{"compound": "MgLaNO", "space_group": "Pmc2_1", "method": "HSE12s", "calculated largest energy gap near the Fermi level [eV]": 2.123, "calculated energy separation between the highest filled and lowest empty states [eV]": 2.123}
{"compound": "MnZnCr4S8", "space_group": "F-43m", "method": "r2SCAN meta-GGA", "calculated largest energy gap near the Fermi level [eV]": 0.989, "calculated energy separation between the highest filled and lowest empty states [eV]": 0.989}
{"compound": "Ga7HgP4As4", "space_group": "P1", "system": "distant dopant pair", "method": "HSE06 hybrid DFT", "calculated largest energy gap near the Fermi level [eV]": 0.562, "calculated energy separation between the highest filled and lowest empty states [eV]": 0.562}
{"compound": "BaFe2P2O8", "space_group": "R-3", "system": "Sn substituting for P, 25% Sn", "method": "MS-B86bl", "remark": "doubtful: the moment doesn't fit the electron count, so bands are partly filled on this k-mesh", "calculated largest energy gap near the Fermi level [eV]": 0.450, "calculated energy separation between the highest filled and lowest empty states [eV]": 0.000, "lab value": "undoped BaFe2P2O8 (R-3): optical gap = 1.5 eV (optical spectroscopy)"}
{"compound": "CaSnO3", "space_group": "R-3", "system": "S substituting for O, 1 in 24", "method": "DFT (PBEsol)", "calculated largest energy gap near the Fermi level [eV]": 2.562, "calculated energy separation between the highest filled and lowest empty states [eV]": 2.562, "lab value": "undoped CaSnO3 (R-3): band gap = 4.4 eV (powder, optical absorption)"}
{"compound": "chalcopyrite copper gallium diselenide", "space_group": "I-42d", "system": "Ga-site Be (Be_Ga), 1 out of 10", "method": "HSE06 hybrid DFT", "calculated largest energy gap near the Fermi level [eV]": 1.473, "calculated energy separation between the highest filled and lowest empty states [eV]": 0.000, "lab value": "undoped CuGaSe2 (I-42d): band gap = 1.68 eV (bulk)"}
{"compound": "Pb2Sn2S3Te", "space_group": "P-1", "method": "HSE06 hybrid DFT", "calculated largest energy gap near the Fermi level [eV]": 0.334, "calculated energy separation between the highest filled and lowest empty states [eV]": 0.334}
{"compound": "2H β-gallium selenide", "system": "Se-site Rh (Rh_Se), 1 out of 16", "method": "RS-DDH", "calculated largest energy gap near the Fermi level [eV]": 1.140, "calculated energy separation between the highest filled and lowest empty states [eV]": 0.000, "lab value": "undoped GaSe (P63/mmc): band gap = 2.0 eV"}